We ran revPBE on Al₄P₂AsSb (No. 111) (uniaxially strained by -2.4% along [110]) and found that its calculated Eg (direct) is 0.440 eV. When ordered In₀.₅Ga₀.₅N (No. 166) (uniaxially strained by +1% along [0001]) is calculated with optB88-vdW, the calculated Eg (direct) is 0.496 eV. In the lab, In0.5Ga0.5N (alloy, wurtzite, P63mc) shows a band gap of 1.75 eV (film, 295 K, optical absorption). We ran PBE0@PBE on alpha-GeTe (R3m) (-0.75% biaxial strain in the (0001) plane) and found that its calculated Eg (direct) is 1.570 eV. When zincblende beryllium monosulfide (uniaxially strained by -1.5% along [111]) is calculated with r2SCAN0, the calculated Eg (direct) is 7.765 eV. We ran HSE06@PBE on SnGeSiN4 (P21/m) and found that its calculated Eg (direct) is 3.343 eV. We ran DFT-PBEsol on gallium mononitride (GaN) (fixed AlN cell) and found that its calculated Eg (direct) is 2.487 eV. Experiment gives unstrained GaN (wurtzite, P63mc) a band gap of 3.39 eV (298 K). We ran SCAN on BaSrHf2O6 (Fm-3m) and found that its calculated Eg (direct) is 4.098 eV. When InAl2NAs2 (I-4m2) (+1% biaxial strain in the (001) plane) is calculated with DFT (r2SCAN), the calculated Eg (direct) is 0.163 eV. We ran HSE06@PBE on strontium acetylide (SrC₂) (No. 139) (fixed CaC₂ cell) and found that its calculated Eg (direct) is 3.177 eV. When antiperovskite rubidium auride oxide (No. 221) is calculated with DFT-PBEsol (remark: doubtful: the gap is so narrow that the bands may be crossed or inverted), the calculated Eg (direct) is 0.172 eV. When a sheet of SnS2 is calculated with DFT (r2SCAN), the calculated Eg (direct) is 2.176 eV. When ordered Ge₀.₅Si₀.₅C (No. 115) (+1% uniaxial deformation along [001], cell otherwise fixed) is calculated with HSE06@PBE, the calculated Eg (direct) is 2.677 eV. We ran HSE06@PBE on CaMgF₄ (No. 65) and found that its calculated Eg (direct) is 8.883 eV. We ran HSE06@PBE on zincblende cadmium monosulfide (No. 216) (-2.25% equibiaxial strain in (111)) and found that its calculated Eg (direct) is 1.998 eV. Experimentally, unstrained CdS (sphalerite, F-43m) has a band gap of 2.42 eV (298 K). When BeZnS₂ (No. 115) is calculated with hybrid DFT (HSE06), the calculated Eg (direct) is 4.207 eV. We ran DFT-PBEsol on common salt (NaCl) (at 6 gigapascals) and found that its calculated Eg (direct) is 5.691 eV. Measurements on NaCl (Fm-3m) at ambient pressure find a band gap of 8.75 eV. We ran hybrid DFT (HSE06) on SnBiSbTe4 (R3m) and found that its calculated Eg (direct) is 0.495 eV. We ran LDA (VWN) on BaMg₂Sb₂ (No. 164) and found that its calculated Eg (direct) is 1.467 eV. When a free-standing 2D crystal of indium(II) selenide (InSe) (bilayer, 180° twist, Se on top of In) is calculated with hybrid DFT (HSE06), the calculated Eg (direct) is 1.904 eV. We ran DFT-PBEsol on GaBAs₂ (No. 160) (+1.6% equibiaxial strain in (0001)) and found that its calculated Eg (direct) is 0.232 eV. We ran PBE+D4 on KF (Fm-3m) and found that its calculated Eg (direct) is 6.046 eV. Experimentally, KF (Fm-3m) has a band gap of 10.8 eV (rock salt, mostly low-temperature values). When AlBP₂ (No. 156) (uniaxially strained by +1.5% along [1-100]) is calculated with DFT (LDA), the calculated Eg (direct) is 1.196 eV. We ran hybrid DFT (HSE06) on ScAuGe (No. 216) and found that its calculated Eg (direct) is 1.428 eV. When niobium iron antimonide half-Heusler is calculated with DFT-PBEsol, the calculated Eg (direct) is 1.232 eV.